Computed values

Task: estimate the DFT-r2SCAN result for hexagonal KNbS₂ (space group P6₃/mmc, no. 194).
Answer: volume 20.1 Å³/atom
Measurements on it find a volume of 19.65 Å³/atom (diffraction).

Task: estimate the DFT-r2SCAN result for rhombohedral Ti₃WRe (space group R3m, no. 160).
Answer: volume 15.9 Å³/atom

Q: What does DFT-PBEsol give for NaCl-type barium sulfide (P = 3 GPa)?
A: The volume is 30.1 Å³/atom.
In experiments on BaS (Fm-3m) at ambient pressure, the volume is 32.58 Å³/atom (diffraction).

Task: estimate the r2SCAN+rVV10 result for monoclinic Tl₂HgTe₂ (space group P2₁/c, no. 14).
Answer: volume 34.7 Å³/atom

Task: estimate the DFT-PBEsol result for tetragonal AlB₂N₃ (space group I4̄m2, no. 119) (under biaxial strain of +1.6% in the (001) plane).
Answer: volume 7.4 Å³/atom

Task: estimate the PET-OMat-S (machine-learned potential) result for SrI2 (space group Fm-3m).
Answer: volume 43.9 Å³/atom
In the lab, SrI2 (Pbca) shows a volume of 41.18 Å³/atom (diffraction).

Q: What does DFT-r2SCAN give for orthorhombic Cs₃AuPb₄ (space group Pmmn, no. 59)?
A: The volume is 45.7 Å³/atom.

Q: What does DFT-r2SCAN give for tetragonal diplatinum silicide (space group I4/mmm, no. 139)?
A: The volume is 15.5 Å³/atom.
In the lab, it shows a volume of 15.49 Å³/atom (diffraction).

Task: estimate the DFT-r2SCAN result for tetragonal Mn₄WN₅ (space group I4̄, no. 82).
Answer: volume 12.1 Å³/atom

Q: What does DFT-PBEsol give for alpha-germanium telluride (space group R3m, no. 160) (under biaxial strain of -2.4% in the (0001) plane)?
A: The volume is 25.5 Å³/atom.
In experiments on unstrained GeTe (Fm-3m), the volume is 27.27 Å³/atom (diffraction).

Q: What does r2SCAN+rVV10 give for rhombohedral TbBiTe₃ (space group R3m, no. 160)?
A: The volume is 34.6 Å³/atom.

Task: estimate the PET-OMAD-S+D3(BJ) (machine-learned potential) result for wurtzite zinc oxide (+1% [0001] uniaxial strain).
Answer: volume 11.6 Å³/atom
In experiments on unstrained ZnO (P63mc), the volume is 11.80 Å³/atom (diffraction).

Q: What does PET-OMat-S (machine-learned potential) give for tetragonal ordered RuGe₀.₅Si₀.₅ (space group P4/mmm, no. 123)?
A: The volume is 13.3 Å³/atom.

Task: estimate the DFT-r2SCAN result for Ti8C5 (space group R-3m).
Answer: volume 12.4 Å³/atom

Task: estimate the MACE-MPA-0 (machine-learned potential) result for tetragonal FeRuCo₃Ni₃ (space group P4̄m2, no. 115) (-2% [100] uniaxial strain).
Answer: volume 11.5 Å³/atom

Q: What does Stillinger-Weber (force field) give for zincblende zinc selenide (P = 2 GPa)?
A: The volume is 22.1 Å³/atom.
Measurements on ZnSe (F-43m) at ambient pressure find a volume of 22.76 Å³/atom (diffraction).